According to r2SCANh, In2Po2O7 in Fd-3m has a cell volume per atom of 13.3 Å³/atom.
At the r2SCAN meta-GGA level, NbPd₃ intermetallic in P6₃/mmc, no. 194 shows a cell volume per atom of 15.3 Å³/atom. Experiment gives NbPd3 (I4/mmm) a volume of 14.90 Å³/atom (diffraction).
According to r2SCAN meta-GGA, the strontium zirconium silicide SrZrSi in I4/mmm, no. 139 has a cell volume per atom of 26.7 Å³/atom.
At the r2SCAN meta-GGA level, the scandium aluminum nitride ScAlN₂ in R3̄m, no. 166 shows a cell volume per atom of 9.8 Å³/atom.
At the r2SCAN meta-GGA level, AgGa₆Al₁₂ intermetallic in R3̄, no. 148 shows a cell volume per atom of 17.4 Å³/atom.
According to r2SCAN+rVV10, C16H14N4O5 in P-1 has a cell volume per atom of 9.4 Å³/atom.
According to HSE06 hybrid DFT, Zn2SSe in I-42d (-1% biaxial strain in the (110) plane) has a cell volume per atom of 21.2 Å³/atom.
According to r2SCAN meta-GGA, the bismuth tin sulfide Bi₂Sn₂S₅ in Pnma, no. 62 has a cell volume per atom of 26.1 Å³/atom.
At the r2SCAN meta-GGA level, Mg3Y3PdCu2 in P-62m shows a cell volume per atom of 21.5 Å³/atom.
According to r2SCAN meta-GGA, Nb₂PtAu₂ intermetallic in Immm, no. 71 has a cell volume per atom of 16.9 Å³/atom.
According to r2SCAN meta-GGA, VRhPt₂ intermetallic in P4/mmm, no. 123 has a cell volume per atom of 14.3 Å³/atom.
According to DFT (PBEsol), the scandium niobium arsenide Sc₂NbAs₃ in I4/mmm, no. 139 has a cell volume per atom of 18.9 Å³/atom.